1. SnNb2O6 in R3, electrons: r2SCAN+SOC (remark: The electrons are so heavy that they may hop rather than move in bands, which the calculation assumes) peak relaxation-time-normalized power factor at room temperature 2.6 ×10¹⁰ W/(m K² s), peak relaxation-time-normalized power factor at 600 K 1.6 ×10¹⁰ W/(m K² s), peak relaxation-time-normalized power factor at 900 K 2.2 ×10¹⁰ W/(m K² s)
2. Na6CoBr8 in R-3m: HSE06 theoretical band gap 4.0 eV
3. Sr2GeF8 in C2/m, (100) surface, ending in Sr over 3 F: r²SCAN outward shift δz of outer Sr atoms with respect to mid-slab -0.22 angstrom
4. Ag$_2$UO$_2$F$_4$ in C2/m, No. 12: r²SCAN main component V$_{zz}$ of the EFG tensor at Ag -5.54 ×10²¹ V/m², η of the EFG at Ag 0.03, main component V$_{zz}$ of the EFG tensor at U -93.1 ×10²¹ V/m², η of the EFG at U 0.51, main component V$_{zz}$ of the EFG tensor at O 2.59 ×10²¹ V/m², η of the EFG at O 0.69
5. KYCd$_2$Te$_4$ in P$\bar{3}$m1, No. 164: HSE06 theoretical band gap 2.0 eV
6. CaLaAlHfO6 in Pc: r2SCAN+U, scaled to measurement Mn²⁺ emission energy (r2SCAN+U) 1.56 eV
7. DyAs in Fm-3m: BLYP mean atomic volume 26 A^3/atom [experiment: volume = 24.14 Å³/atom (diffraction)]
8. InTeS in P21/c: r2SCAN+rVV10 shifted to the HSE06 gap n (E ∥ a, λ = 589 nm) 3.50, c-axis refractive index at 589 nm 4.51, refractive index n$_b$ at 589 nm 5.33
9. Rb2MgNiF6 in P4/mmm: r2SCAN+U size of the Mg NMR quadrupolar coupling C$_Q$ 0.126 MHz, maximum magnesium nuclear quadrupole resonance (NQR) frequency 0.038 MHz, main component V$_{zz}$ of the EFG tensor at Ni 0.066 ×10²¹ V/m², η of the EFG at Ni 0.00, size of the Ni NMR quadrupolar coupling C$_Q$ 0.259 MHz, maximum nickel nuclear quadrupole resonance (NQR) frequency 0.130 MHz
10. TeO3 in R-3c: r²SCAN a-axis lattice thermal conductivity at room temperature (r2SCAN, phonon BTE) 50.58 W/m·K, κ$_{lat}$,b (300 K, BTE, r2SCAN) 50.58 W/m·K, lattice thermal conductivity along the c axis at room temperature (BTE, r2SCAN) 78.66 W/m·K, Λ$_{50}$ at room temperature (phonon BTE, r2SCAN) 99.8 nm, κ$_L$ (avg., isotopically pure, 300 K, r2SCAN-BTE) 62.23 W/m·K, four-phonon scattering rate of heat-carrying phonons normalized to their total rate at room temperature (Boltzmann equation, r2SCAN functional) 2.0 %
11. double perovskite Ca$_2$AlNbO$_6$, for T = 600 K: r²SCAN lattice thermal conductivity (k$_L$) 3.7 W/m·K, isotopically pure lattice thermal conductivity 3.7 W/m·K, κ$_L$ at 100 nm grain size 3.2 W/m·K, phonon thermal diffusivity D$_{ph}$ 1.1 mm²/s, volumetric specific heat at constant volume 3.46 MJ/(m³ K), heat-capacity-weighted anharmonic linewidth (% of frequency) 4.4
12. TaNbO$_5$ in Cc, No. 9: r2SCAN+rVV10 mean atomic volume 12 A^3/atom
13. BeHg$_6$Te$_7$ in R3, No. 146, neutral native Te interstitial (Te$_{i}$), 28-atom supercell, referenced to the pure elements: PBEsol ΔE$_f$ 1.4 eV
14. CuReBr6 in C2/m: r2SCAN+rVV10 density of states at the Fermi level with spin-orbit coupling 0.36 per eV per atom
15. NiPd$_3$Si$_4$ in P2$_1$/m, No. 11, Sc as a dilute alloying solute: r²SCAN (remark: it replaces Si) solution energy at the solubility limit 1.57 eV, volume change of the host lattice 6.3 Å³ per solute atom
16. Y$_4$Rh$_3$Ag in P4/mmm, No. 123: r²SCAN imaginary part of the interband dielectric function at 3 eV 8.8, imaginary part of the interband dielectric function at 5 eV 8.9